First-principles data

Q: What does DFT (r2SCAN) give for Ti3VFe2 [P4/mmm]?
A: The bulk modulus is 162 GPa.

Task: estimate the r²SCAN+rVV10 result for Sr3AgGa [Cmcm].
Answer: bulk modulus 25 GPa

Task: estimate the DFT (LDA) result for La4SeO3 [Pm-3m].
Answer: bulk modulus 117 GPa

Q: What does DFT (r2SCAN) give for Pd3In8Ga [Pm-3m]?
A: The bulk modulus is 76 GPa.

Q: What does DFT (PBEsol) give for B1 BeTe?
A: The bulk modulus is 73 GPa.
As measured, BeTe (zinc blende (B3), F-43m) has a bulk modulus of 66.8 GPa (powder, 300 K).

Task: estimate the DFT (r2SCAN) result for SrNi6Ga4 [P-6m2].
Answer: bulk modulus 131 GPa

Q: What does SevenNet-0 (machine-learned potential) give for Hf2TiVN [P4/mmm]?
A: The bulk modulus is 149 GPa.

Q: What does DFT (r2SCAN) give for HfZrZn2Al [Amm2]?
A: The bulk modulus is 118 GPa.

Task: estimate the DFT (r2SCAN) result for SbOCl [P21/c].
Answer: bulk modulus 16 GPa

Task: estimate the r²SCAN+rVV10 result for ullmannite-type NiSbSe.
Answer: bulk modulus 101 GPa

Task: estimate the DFT (r2SCAN) result for Sc5Pd4In [P4/mmm].
Answer: bulk modulus 107 GPa

Q: What does DFT (r2SCAN) give for rock-salt TaC?
A: The bulk modulus is 341 GPa.
As measured, it has a bulk modulus of 330 GPa (298 K, isothermal).

Task: estimate the DFT (r2SCAN) result for ScNiGe2 [Immm].
Answer: bulk modulus 119 GPa

Task: estimate the r²SCAN+U result for CuO2 [Pbca].
Answer: bulk modulus 114 GPa

Task: estimate the DFT (r2SCAN) result for Rh4Pd2In2C [P4/mmm].
Answer: bulk modulus 194 GPa

Task: estimate the DFT (r2SCAN) result for Ca3RhIn [Fmmm].
Answer: bulk modulus 40 GPa

Task: estimate the r²SCAN+rVV10 result for ullmannite-type IrSbS.
Answer: bulk modulus 158 GPa

Task: estimate the PET-OMat-S (machine-learned potential) result for Ga3AlInBi3Sb2 [P1].
Answer: bulk modulus 37 GPa

Task: estimate the DFT (r2SCAN) result for C49 ZrSi2.
Answer: bulk modulus 131 GPa

Task: estimate the DFT (r2SCAN) result for TbPdZn [P-62m].
Answer: bulk modulus 97 GPa

Q: What does DFT (r2SCAN) give for Ti2Se3 [P2_1/m]?
A: The bulk modulus is 55 GPa.

Q: What does DFT (r2SCAN) give for Mo2ZnC [R-3m]?
A: The bulk modulus is 184 GPa.

Task: estimate the r²SCAN+rVV10 result for LiSn4Se5 [I4/m].
Answer: bulk modulus 53 GPa

Q: What does DFT (r2SCAN) give for Fe2Co3Ge [P-3m1]?
A: The bulk modulus is 200 GPa.